Simulation summary

HSE06 gives orthorhombic GaHfSb (space group Fdd2) a calculated band gap of 0.00 eV.
PBEsol+DMFT gives tetragonal Pb2FeTaO6 (lead ferrotantalate) (space group I4/m) (remark: not the ground state) a calculated band gap of 3.47 eV.
GW (G0W0 from r2SCAN) gives monoclinic AlAsGa2Se3 (space group Cm) (start: r²SCAN) a calculated band gap of 1.67 eV.
HSE06 predicts that rhombohedral CoS2Sb (space group R-3m) has a calculated band gap of 0.00 eV.
HSE06 predicts that monoclinic AgBrCl4Pb2 (space group C2/m) has a calculated band gap of 3.86 eV.
LDA predicts that monoclinic CdCuO6Se2 (space group P21/c) has a calculated band gap of 0.67 eV.
HSE06 predicts that triclinic Ag2Cl6CuZn (space group P1) has a calculated band gap of 1.60 eV.
HSE06 predicts that a (010)-cut slab of Bi7La3 (~13 Å thick, outermost Bi replaced by Sn) has a calculated band gap of 0.00 eV.
r2SCAN+D4 gives monoclinic Sb3Se4 (space group C2/m) a calculated band gap of 0.00 eV.
HSE06 gives orthorhombic ordered AgTe0.5S0.5 (space group Cmc21) a calculated band gap of 0.00 eV.
HSE06 gives monoclinic Na3PaPb2Se6 (space group C2/m) a calculated band gap of 2.23 eV.
HSE06 gives tetragonal CsNa2RbS2 (space group P4mm) a calculated band gap of 3.31 eV.
HSE06 gives monoclinic Ba3Gd2O7 (space group C2/m) a calculated band gap of 4.33 eV.
HSE06 predicts that Ga4SnO7 (space group Pmn21) has a calculated band gap of 3.90 eV.
HSE06 gives trigonal NaO4RbS (space group P31c) a calculated band gap of 6.50 eV.
HSE06 predicts that rhombohedral CdILiTe (space group R3m) (keeping the LiMgTeI lattice) has a calculated band gap of 2.36 eV.
HSE06 gives rhombohedral barium cerium oxide a calculated band gap of 4.13 eV. In experiments on BaCeO3 (perovskite, Pnma), the band gap is 3.2 eV.
HSE06 predicts that triclinic C11H15ClN4O (space group P-1) has a calculated band gap of 4.05 eV.
r2SCAN+U predicts that Cs3Pu4Br12 (space group Im-3) has a calculated band gap of 0.00 eV.
HSE06 predicts that MnRh (space group Pm-3m) (spins parallel) has a calculated band gap of 0.00 eV.
HSE06 predicts that tetragonal CdCsNaSe2 (space group I-4m2) (keeping the CsNaCdS2 lattice) has a calculated band gap of 2.38 eV.
r2SCAN predicts that La2Pt3CuGe4 (space group P-4m2) has a calculated band gap of 0.00 eV.
r2SCAN+U predicts that hexagonal O9PuRb2Si3 (space group P63/m) has a calculated band gap of 2.11 eV.
r2SCAN+rVV10 predicts that orthorhombic Ba5GeSb2 (space group Pnma) has a calculated band gap of 0.72 eV.
HSE06 predicts that apatite-type FGdNaO12P3Sr3 has a calculated band gap of 7.26 eV.
r2SCAN+rVV10 gives tetragonal Bi2Cu2O4S2Sc (space group I4/mmm) a calculated band gap of 0.00 eV.
r2SCAN+rVV10 predicts that triclinic C28H34Cl4Cu2N4O2 (space group P1) has a calculated band gap of 1.52 eV.
BEEF-vdW gives Au8Sn (space group I4/mmm) a calculated band gap of 0.00 eV.
HSE06+D3(BJ) predicts that monoclinic BiSbSe2Te (space group Cm) has a calculated band gap of 0.92 eV. Experiment gives BiSbSe2Te (tetradymite solid solution, R-3m) a band gap of 0.3 eV (77 K, scanning tunneling spectroscopy).
HSEsol predicts that tetragonal AmNTe (space group P4/nmm) has a calculated band gap of 0.00 eV.
r2SCAN gives rhombohedral BaGeF6 (barium fluorogermanate) (space group R-3) a calculated band gap of 7.21 eV.
r2SCAN gives monoclinic BaO6Sr2U (space group Pc) a calculated band gap of 2.52 eV.